Computed values

| Compound | Space group | Functional | Remark | Result | experiment |
|---|---|---|---|---|---|
| Mn3O4 | Cmcm, No. 63 | r²SCAN | - | maximum local magnetic moment 4.13 Bohr magnetons; absolute DOS spin polarization at E_F 100 % | Mn3O4 (I41/amd): ordered moment 4.65 μB (for Mn, the largest, on the Mn²⁺ site, at 4.2 K, by neutron diffraction) |
| CuK7F9 | C2/m, No. 12 | r²SCAN | - | maximum local magnetic moment 0.70 Bohr magnetons; saturation magnetic polarisation J_s 0.00 T; energy gain of the FM state over the most stable alternative spin configuration -78 meV per magnetic atom | - |
| CuRhF6 | R-3 | r²SCAN | - | maximum local magnetic moment 0.99 Bohr magnetons; saturation magnetic polarisation J_s 0.25 T; energy gain of the FM state over the most stable alternative spin configuration 39 meV per magnetic atom | - |
| BaNiC2O6 | R-3c, No. 167 | r²SCAN | - | maximum local magnetic moment 1.69 Bohr magnetons; saturation magnetic polarisation J_s 0.00 T; energy gain of the FM state over the most stable alternative spin configuration -4.1 meV per magnetic atom | - |
| CaEuN2 | C2/m | r²SCAN | - | maximum local magnetic moment 6.33 Bohr magnetons; saturation magnetic polarisation J_s 0.00 T; absolute DOS spin polarization at E_F 0.0 %; energy gain of the FM state over the most stable alternative spin configuration -17 meV per magnetic atom | - |
| CuSeO4·H2O | P-1, No. 2 | r²SCAN | - | maximum local magnetic moment 0.72 Bohr magnetons; saturation magnetic polarisation J_s 0.00 T; energy gain of the FM state over the most stable alternative spin configuration -1 meV per magnetic atom | - |
| ZnFe3 | Pm-3m, No. 221 | r²SCAN | - | maximum local magnetic moment 2.74 Bohr magnetons; saturation magnetic polarisation J_s 1.88 T; absolute DOS spin polarization at E_F 75 %; energy gain of the FM state over the most stable alternative spin configuration 135 meV per magnetic atom | - |
| Gd3RbO4F2 | P-3, No. 147 | r2SCAN+rVV10 | the magnetic order is undecided | maximum local magnetic moment 6.89 Bohr magnetons; saturation magnetic polarisation J_s 0.51 T; energy gain of the FM state over the most stable alternative spin configuration -2 meV per magnetic atom | - |
| Pa8ThLa | P4/nmm, No. 129 | r²SCAN | the magnetic order is undecided | maximum local magnetic moment 0.10 Bohr magnetons; saturation magnetic polarisation J_s 0.01 T; absolute DOS spin polarization at E_F 0.0 %; energy gain of the FM state over the most stable alternative spin configuration 3 meV per magnetic atom | - |
| ZnMnCaP2 | P2/m, No. 10 | r²SCAN | - | maximum local magnetic moment 3.84 Bohr magnetons; saturation magnetic polarisation J_s 0.00 T; energy gain of the FM state over the most stable alternative spin configuration -275 meV per magnetic atom | - |
| UAgF6 | P42/m, No. 84 | r2SCAN+U | - | maximum local magnetic moment 0.89 Bohr magnetons; saturation magnetic polarisation J_s 0.00 T; energy gain of the FM state over the most stable alternative spin configuration -2 meV per magnetic atom | - |
| Ir3CeB2 | P6/mmm, No. 191 | r²SCAN | the magnetic order is undecided | maximum local magnetic moment 0.86 Bohr magnetons; saturation magnetic polarisation J_s 0.12 T; absolute DOS spin polarization at E_F 14 %; energy gain of the FM state over the most stable alternative spin configuration 1 meV per magnetic atom | - |